{"compound": "La2Ga2O3", "space_group": "P-3m1", "system": "no spin", "method": "r²SCAN", "enthalpy of formation [eV per atom]": -2.4}
{"compound": "amorphous ZrO2", "system": "Fe on Zr's site, mean over sites", "method": "HSE06", "remark": "this method missed its lab check; a learned potential made the glass; only 3 of 6 sites gave a value", "vertical (Franck–Condon) -3 → -2 transition level above the VBM [eV]": 3.96, "-3 → -2 charge transition level below the conduction band bottom, atoms fixed in the relaxed structure of charge state -3 [eV]": 1.27}
{"compound": "InCo4Yb7Ge12", "space_group": "P4/m", "method": "r²SCAN", "spectral reflectance R(λ) at 450 nm [%]": 48, "spectral reflectance R(λ) at 550 nm [%]": 46, "spectral reflectance R(λ) at 633 nm [%]": 45, "spectral reflectance R(λ) at 650 nm [%]": 45}
{"compound": "Bi2Ba2S5", "space_group": "C2/m", "system": "holes", "method": "HSE06 with spin–orbit coupling", "thermopower at room temperature for a doping level of 1e+18 cm⁻³ [uV/K]": 509, "thermopower at room temperature for a doping level of 1e+19 cm⁻³ [uV/K]": 312, "thermopower at room temperature for a doping level of 1e+20 cm⁻³ [uV/K]": 128, "thermopower at room temperature for a doping level of 1e+21 cm⁻³ [uV/K]": 76}
{"compound": "ScAgBaS3", "space_group": "P21/m", "system": "absolute temperature 300 K", "method": "r²SCAN", "median heat-carrier MFP [nm]": 33, "median vg (heat carriers) [km s⁻¹]": 2.4, "median phonon scattering time for heat-carrying modes [ps]": 15}
{"compound": "C5H9NO3S", "space_group": "P1", "system": "3 GPa", "method": "PET-OMat-S+D3(BJ) (machine-learned potential)", "remark": "without LO-TO splitting", "ω_max(Γ) [1/cm]": 3322, "measured": "C5H9NO3S (P1) at ambient pressure: highest zone-centre phonon 3390 cm⁻¹ (FTIR)"}
{"compound": "SnS", "space_group": "Cmc21", "system": "-1.5% biaxial strain in the (001) plane", "method": "r2SCAN+rVV10", "longest S bond length in the first coordination shell [Å]": 2.641, "(001) out-of-plane strain [%]": 1.871}
{"compound": "V2HfSrO8", "space_group": "C2/m", "method": "r2SCAN shifted to the HSE06 gap", "direct absorption edge (α = 1 μm⁻¹) [eV]": 4.75, "calculated excess of the optical onset over the energy gap [eV]": 0.14, "direct absorption edge (α = 10 μm⁻¹) [eV]": 5.26, "α at 589 nm (direct transitions only) [per μm]": 0.00, "theoretical maximum power conversion efficiency of a 0.5 μm thick solar cell from direct absorption [%]": 0.0}
{"compound": "InIr4Y5", "space_group": "P4/mmm", "method": "r²SCAN", "avg. Bader vol. (Y) [Å^3]": 14.5, "avg. Bader vol. (Ir) [Å^3]": 26.8, "avg. Bader vol. (In) [Å^3]": 33.8}
{"compound": "Rh5MgY2B2", "space_group": "P4/mbm", "method": "r²SCAN", "(ρλ)_max (worst transport axis) [×10⁻¹⁶ Ω m²]": 21.9}
{"compound": "Ba3RhC3N3", "space_group": "P63/m", "method": "r²SCAN", "electron density-of-states effective mass [mₑ]": 0.79, "effective DOS Nc (T = 300 K) [cm^-3]": 1.8e+19, "energy distance from the lowest conduction band to the next [eV]": 0.55, "valence-band hole effective mass [mₑ]": 1.7, "DOS effective mass m*_DOS (holes) [mₑ]": 4.8, "Nv at room temperature [cm^-3]": 2.6e+20}
{"compound": "GaZn2Ni3", "space_group": "P4/mmm", "method": "r²SCAN", "calculated bandgap energy [eV]": 0.0}